DFT results

Compound  Space group  Case  experimental value  Theory  Result
CuTa2O6  P42/mnm  -  -  HSE06  effective mass of holes mh along the highest-mass direction 2.2 m_e; hole density-of-states effective mass 2.8 m_e; valence band effective density of states Nv at 300 K 1.2e+20 cm^-3
Mo13W2  P-1  neutral vacant Mo site (Va_Mo) (site 5 of 7), 30-atom cell, Mo-rich  -  PET-OMAD-S (machine-learned potential)  formation enthalpy 3.14 eV
paraelectric ISSb  -  at 300 K  -  r2SCAN+rVV10  50% quantile of the κL-weighted phonon frequency distribution 38 1/cm; 90% quantile of the κL-weighted phonon frequency distribution 96 1/cm
AlSb  P42/mnm  -1.5% uniaxial strain along [110]  unstrained AlSb (F-43m): volume 28.86 Å³/atom (diffraction)  LDA  volume per atom 29.7 Å³/atom
HfIrRhZn  F-43m  -  -  PBEsol + spin-orbit coupling  ħω_ph at 50% of cumulative ρ(77 K) 11 meV
ordered In3.75Ga0.25Sn  P4/mmm  -  -  r2SCAN  interband imaginary permittivity ε″ at 0.5 eV 131; interband imaginary permittivity ε″ at 0.75 eV 74; interband imaginary permittivity ε″ at 1 eV 35; interband imaginary permittivity ε″ at 1.25 eV 28; interband imaginary permittivity ε″ at 1.5 eV 33; interband imaginary permittivity ε″ at 2 eV 18
Ca3Ni3Au2  R-3m  (01-12) surface, no spin  -  r2SCAN  electron work function 2.71 eV
CoCu11  C2/m  +4.5% biaxial strain in the (010) plane  -  r2SCAN+rVV10  magnetic moment 0.16 Bohr magnetons per atom
monoclinic Ga2S3  Cc  -  formation enthalpy -122.8 kcal/mol (298 K)  revPBE  ΔHf -0.63 eV atom⁻¹
Au3FrRb2Sb2  R-3m  -  -  r2SCAN+rVV10  Bader partial charge averaged over Fr sites 0.74 e; Bader partial charge averaged over Rb sites 0.76 e; Bader partial charge averaged over Au sites -0.53 e; Bader partial charge averaged over Sb sites -0.33 e
Au5PtY6  Immm  -  -  r2SCAN  density of states at the Fermi energy 0.55 per eV per atom
Y2IrSi2  C2/m  -  -  r2SCAN  elastic constant C11 190 GPa; elastic constant C12 85.4 GPa; elastic constant C13 51.8 GPa; elastic constant C22 224 GPa; elastic constant C23 62.6 GPa; elastic constant C33 233 GPa